Calculations on NaMg$_{2}$AlF$_{8}$ (#65) with DFT (r2SCAN) yield a field gradient Vzz (Na) of -1.77 ×10²¹ V/m², a field gradient's asymmetry (Na) of 0.89, a quadrupole coupling size (Na) of 4.44 MHz, a highest NQR line (Na) of 2.50 MHz, a field gradient Vzz (Mg) of 0.81 ×10²¹ V/m² and a field gradient's asymmetry (Mg) of 0.47.
With DFT (r2SCAN), we obtain for Hf$_{2}$TiIn (#123) a bulk modulus of 100 GPa.
With r²SCAN+rVV10, we obtain for BaMgGeS$_{4}$ (#43) an electrons per atom (filled shells, Ba 5p) of 6.0, a band centre from the valence band top (filled shells, Ba 5p) of -11.30 eV, an electrons per atom (filled shells, Ge 4s) of 1.2, a band centre from the valence band top (filled shells, Ge 4s) of -9.39 eV, an electrons per atom (filled shells, Ge 4p) of 2.2 and an electrons per atom (filled shells, S 3p) of 5.0.
With DFT (r2SCAN), we obtain for TaCr$_{4}$Ga (#216) a nearest neighbours (Cr–Cr) of 2.37 Å, a nearest neighbours (Cr–Ga) of 2.81 Å and a nearest neighbours (Ta–Cr) of 2.82 Å.
Calculations on Sr$_{4}$PbS$_{5}$ (#139) with WC yield a hole mass (harmonic mean over directions) of 0.227 m_e.
Calculations on Fe$_{6}$Ni$_{5}$Rh (#65) with DFT (r2SCAN) yield a log moment slope with log volume of 0.56 and a hydrostatic bulk modulus of 194 GPa.
With DFT (r2SCAN), we obtain for Nb$_{3}$Fe$_{2}$ (#123) an interband ε2 (3 eV) of 20 and an interband ε2 (5 eV) of 14.
With r²SCAN+rVV10, we obtain for a SiO$_{2}$ (001) [P4$_{1}$2$_{1}$2]/Sc$_{4}$C$_{3}$ (100) stack a shortest distance across of 1.79 Å.
Calculations on Sr$_{2}$LuNbO$_{6}$ double perovskite with DFT (r2SCAN) yield an electrons per atom (filled shells, O 2p) of 5.0 and a band centre from the valence band top (filled shells, O 2p) of -1.81 eV.
Calculations on Cs$_{2}$PbZn$_{2}$Se$_{4}$ (#12) (keeping the Cs$_{2}$PbZn$_{2}$S$_{4}$ lattice) with DFT (r2SCAN) yield a lowest optical phonon at the zone centre (negative if imaginary) of 50.16 cm⁻¹, a mean electronic relative permittivity of 6.103 and a long-wavelength refractive index (mean over directions) of 2.470.
With hybrid DFT (HSE06), we obtain for Yb4As2O (I4/mmm) a lattice constant a of 4.475 Å, a lattice constant c of 15.20 Å, a density of 9.364 g/cm³ and a mean distance to the nearest neighbour of 2.536 Å. In the lab, Yb4As2O (I4/mmm) shows a = 4.562, c = 15.44 Å.
Calculations on Ca$_{2}$FeAsO$_{6}$ (#99) with r²SCAN+U yield a mean electron mass of 6.50 electron masses.